{"formula": "Sr₄AgAu₂", "sg": "No. 8", "xc": "r²SCAN", "hull distance [meV per atom]": 30, "cohesive energy [eV atom⁻¹]": 2.96, "density of states at the Fermi level [per eV per atom]": 0.65, "band value of the electronic specific heat coefficient [mJ/(mol K²)]": 10.71, "crystallographic density Dx [g/cm³]": 5.91, "energy of formation including the spin-orbit interaction [eV atom⁻¹]": -0.550}
{"formula": "CuAg₂Au₉", "sg": "No. 123", "xc": "r²SCAN", "hull distance [meV per atom]": 9, "cohesive energy [eV atom⁻¹]": 3.41, "density of states at the Fermi level [per eV per atom]": 0.27, "band value of the electronic specific heat coefficient [mJ/(mol K²)]": 7.6, "crystallographic density Dx [g/cm³]": 16.72, "energy of formation including the spin-orbit interaction [eV atom⁻¹]": -0.047}
{"formula": "Sr₂GeAsN", "sg": "No. 11", "xc": "r²SCAN", "isochoric heat capacity CV at T = 50 K [J/(mol K)]": 41.5, "isochoric heat capacity CV at T = 100 K [J/(mol K)]": 78.5, "isochoric heat capacity CV at T = 200 K [J/(mol K)]": 105.0, "isochoric heat capacity CV at T = 298 K [J/(mol K)]": 114.0, "isochoric heat capacity CV at T = 600 K [J/(mol K)]": 121.5, "isochoric heat capacity CV at T = 1000 K [J/(mol K)]": 123.5}
{"formula": "MnNiRuZn", "sg": "No. 99", "xc": "r²SCAN", "hull distance [meV per atom]": 47, "cohesive energy [eV atom⁻¹]": 4.07, "density of states at the Fermi level [per eV per atom]": 0.64, "band value of the electronic specific heat coefficient [mJ/(mol K²)]": 6.00, "crystallographic density Dx [g/cm³]": 9.22}
{"formula": "AlSnSbO₆", "sg": "No. 163", "xc": "r²SCAN", "vibrational entropy at 50 K [J/(mol K)]": 4.5, "vibrational entropy at 100 K [J/(mol K)]": 22.5, "vibrational entropy at 200 K [J/(mol K)]": 75.6, "vibrational entropy at 298 K [J/(mol K)]": 129.6, "vibrational entropy at 600 K [J/(mol K)]": 256.5, "vibrational entropy at 1000 K [J/(mol K)]": 364.5}
{"formula": "Cr₂MnRu", "sg": "No. 99", "xc": "r²SCAN", "hull distance [meV per atom]": 83, "cohesive energy [eV atom⁻¹]": 4.12, "density of states at the Fermi level [per eV per atom]": 0.33, "band value of the electronic specific heat coefficient [mJ/(mol K²)]": 3.08, "crystallographic density Dx [g/cm³]": 8.03}
{"formula": "LiNd₃CuHf(SO₄)₄(TeO₃)₄", "sg": "No. 1", "xc": "harmonic phonons (r2SCAN+U, with PBEsol+U's Born charges)", "ω_upper/ω_lower of the lowest-lying phonon gap (r2SCAN+U, 1 if none)": 1.02, "zero-point energy (r2SCAN+U) [meV per atom]": 79.3, "phonon entropy at 298 K calculated with r²SCAN+U [J/(mol K)]": 840, "r2SCAN+U harmonic constant-volume heat capacity at 298 K [J/(mol K)]": 739}
{"formula": "VZn₂", "sg": "No. 139", "xc": "r²SCAN", "hull distance [meV per atom]": 0.0, "cohesive energy [eV atom⁻¹]": 2.66, "density of states at the Fermi level [per eV per atom]": 0.31, "band value of the electronic specific heat coefficient [mJ/(mol K²)]": 2.19, "crystallographic density Dx [g/cm³]": 7.28}
{"formula": "Ba₃Ta₄MoO₁₅", "sg": "No. 127", "xc": "r2SCAN+U", "hull distance [meV per atom]": 17, "density of states at the Fermi level [per eV per atom]": 0.02, "band value of the electronic specific heat coefficient [mJ/(mol K²)]": 1.4, "crystallographic density Dx [g/cm³]": 7.69, "energy of formation including the spin-orbit interaction [eV atom⁻¹]": -3.213}
{"formula": "Hf₂MoPd", "sg": "No. 225", "xc": "LDA", "softest optical mode frequency at q = 0 (negative if unstable) [cm^-1]": 151.3, "mean linear expansion coefficient α at 300 K [10⁻⁶/K]": 7.295, "Grüneisen parameter at 300 K": 1.756, "isobaric heat capacity Cp at T = 300 K [J/(mol K)]": 98.00, "entropy S at T = 298.15 K [J/(mol K)]": 144.72}
{"formula": "Sr(NO₃)₂", "sg": "No. 205", "xc": "r²SCAN", "vibrational entropy at 50 K [J/(mol K)]": 20.7, "vibrational entropy at 100 K [J/(mol K)]": 65.7, "vibrational entropy at 200 K [J/(mol K)]": 138.6, "vibrational entropy at 298 K [J/(mol K)]": 189.9, "vibrational entropy at 600 K [J/(mol K)]": 304.2, "vibrational entropy at 1000 K [J/(mol K)]": 405.0, "measured": "standard entropy = 194.6 J/(mol K) (298.15 K, evaluated compilation)"}
{"formula": "IZO glass (Zn:In = 59:41)", "xc": "r2SCAN+rVV10", "remark": "a learned potential made the glass", "vibrational entropy at 300 K [k_B per atom]": 2.80, "ZPVE [meV per atom]": 58.0}
{"formula": "NdNiSi₃", "sg": "No. 65", "xc": "r2SCAN, harmonic, at constant volume", "constant-volume heat capacity at 298 K (r2SCAN, harmonic approximation) [J/(mol K)]": 110.5}
{"formula": "La₂Mg₄NiRh", "sg": "No. 38", "xc": "r²SCAN", "hull distance [meV per atom]": 0.0, "cohesive energy [eV atom⁻¹]": 3.45, "density of states at the Fermi level [per eV per atom]": 0.64, "band value of the electronic specific heat coefficient [mJ/(mol K²)]": 12.08, "crystallographic density Dx [g/cm³]": 4.91}
{"formula": "Zr2TiC2", "sg": "C2/m", "xc": "PBEsol+DMFT at 600 K with a fixed double counting", "magnetic-ion character at the poorer band edge in DMFT, set to 0 if gapless or if a wide band determines the gap [%]": 0.00, "electronic heat capacity coefficient by DMFT [mJ/(mol K²)]": 5.35}
{"formula": "Pr₄O₄Se₃", "sg": "No. 38", "xc": "r²SCAN", "vibrational entropy at 50 K [J/(mol K)]": 35, "vibrational entropy at 100 K [J/(mol K)]": 109, "vibrational entropy at 200 K [J/(mol K)]": 234, "vibrational entropy at 298 K [J/(mol K)]": 326, "vibrational entropy at 600 K [J/(mol K)]": 505, "vibrational entropy at 1000 K [J/(mol K)]": 641}
{"formula": "ScWN₃", "sg": "No. 11", "xc": "r²SCAN", "isochoric heat capacity CV at T = 50 K [J/(mol K)]": 11.5, "isochoric heat capacity CV at T = 100 K [J/(mol K)]": 34.5, "isochoric heat capacity CV at T = 200 K [J/(mol K)]": 69.5, "isochoric heat capacity CV at T = 298 K [J/(mol K)]": 89.0, "isochoric heat capacity CV at T = 600 K [J/(mol K)]": 112.5, "isochoric heat capacity CV at T = 1000 K [J/(mol K)]": 120.0}
{"formula": "BaPd₃In₂", "sg": "No. 191", "xc": "r²SCAN", "hull distance [meV per atom]": 16, "cohesive energy [eV atom⁻¹]": 3.88, "density of states at the Fermi level [per eV per atom]": 0.26, "band value of the electronic specific heat coefficient [mJ/(mol K²)]": 3.66, "crystallographic density Dx [g/cm³]": 8.63}
{"formula": "La₆YRh₄", "sg": "No. 1", "xc": "r²SCAN", "hull distance [meV per atom]": 92, "cohesive energy [eV atom⁻¹]": 5.07, "density of states at the Fermi level [per eV per atom]": 0.82, "band value of the electronic specific heat coefficient [mJ/(mol K²)]": 21.2, "crystallographic density Dx [g/cm³]": 7.26}
{"formula": "Ta₂NbSe₂S₄", "sg": "No. 8", "xc": "r2SCAN+rVV10", "hull distance [meV per atom]": 12, "cohesive energy [eV atom⁻¹]": 5.70, "density of states at the Fermi level [per eV per atom]": 0.22, "band value of the electronic specific heat coefficient [mJ/(mol K²)]": 4.68, "crystallographic density Dx [g/cm³]": 6.61, "energy of formation including the spin-orbit interaction [eV atom⁻¹]": -1.128}
{"formula": "LuNi₃Si₂", "sg": "No. 191", "xc": "PBEsol+DMFT", "Sommerfeld parameter γ [mJ/(mol K²)]": 9.354}
{"formula": "non-crystalline Fe-Co-Hf (21 at.% Co and 20 at.% Hf, balance Fe)", "xc": "r²SCAN", "remark": "a learned potential made the glass", "vibrational entropy at 300 K [k_B per atom]": 3.92, "ZPVE [meV per atom]": 33.1}
{"formula": "HfNi₇", "sg": "No. 225", "xc": "r²SCAN", "hull distance [meV per atom]": 127, "cohesive energy [eV atom⁻¹]": 4.99, "density of states at the Fermi level [per eV per atom]": 0.93, "band value of the electronic specific heat coefficient [mJ/(mol K²)]": 17.44, "crystallographic density Dx [g/cm³]": 10.52, "energy of formation including the spin-orbit interaction [eV atom⁻¹]": -0.127}
{"formula": "Na₂TeBr₆", "sg": "No. 148", "xc": "r2SCAN+rVV10", "vibrational entropy at 50 K [J/(mol K)]": 79.2, "vibrational entropy at 100 K [J/(mol K)]": 180.9, "vibrational entropy at 200 K [J/(mol K)]": 317.7, "vibrational entropy at 298 K [J/(mol K)]": 404.1, "vibrational entropy at 600 K [J/(mol K)]": 558.0, "vibrational entropy at 1000 K [J/(mol K)]": 672.3}